DFT (r2SCAN) gives Sc4SbS2 (Cmcm) an a of 3.812 angstrom, a cell length b of 12.13 angstrom, a c of 12.37 angstrom, a volumetric mass density of 4.249 g/cc, a nearest-neighbor distance averaged over all atoms of 2.564 angstrom and a minimum first-shell distance around Sb of 2.882 angstrom.

revPBE gives rutile (TiO2) an a of 4.676 angstrom and a c of 2.975 angstrom. Experimentally, TiO2 (P42/mnm) has a = 4.594 Å (rutile).

DFT-PBEsol gives RbKCu2F6 (I422) (at 4 GPa) an a of 5.617 angstrom, a c of 7.943 angstrom, a volumetric mass density of 4.845 g/cc, a nearest-neighbor distance averaged over all atoms of 2.148 angstrom and a ⟨d⟩ from the K site to its 12 NNs of 2.808 angstrom.

hybrid DFT (HSE06) predicts that cubic ZrN has an a of 4.562 angstrom. Experimentally, it has a = 4.61 Å (rock salt).

hybrid DFT (HSE06) gives Rb2VF4 (rubidium vanadium fluoride) (I4/mmm) an a of 4.189 angstrom, a c of 13.95 angstrom, a volumetric mass density of 4.042 g/cc, a nearest-neighbor distance averaged over all atoms of 2.304 angstrom, a minimum first-shell distance around V of 2.090 angstrom and a longest V bond length in the first coordination shell of 2.094 angstrom.

DFT (r2SCAN) predicts that BaGaSb (barium gallium antimonide) (P3m1) has an a of 4.583 angstrom, a c of 5.347 angstrom, a volumetric mass density of 5.615 g/cc and a nearest-neighbor distance averaged over all atoms of 2.991 angstrom.

DFT-PBEsol gives In2MnZnF6 (indium manganese zinc fluoride) (Fm-3m) an a of 8.318 angstrom, a volumetric mass density of 5.355 g/cc, a nearest-neighbor distance averaged over all atoms of 2.235 angstrom, a minimum first-shell distance around Zn of 2.052 angstrom and a longest Zn bond length in the first coordination shell of 2.052 angstrom.

DFT (r2SCAN) gives D03 Cu3Al (-0.5% uniaxial strain along [111]) an a of 5.778 angstrom, a volumetric mass density of 7.493 g/cc, a nearest-neighbor distance averaged over all atoms of 2.492 angstrom, a minimum first-shell distance around Cu of 2.492 angstrom, a longest Cu bond length in the first coordination shell of 2.505 angstrom and an average lateral strain of 0.081 %. Measurements on unstrained Cu3Al (β1, Fm-3m) find a = 5.84 Å (unstable phase, about 300 C).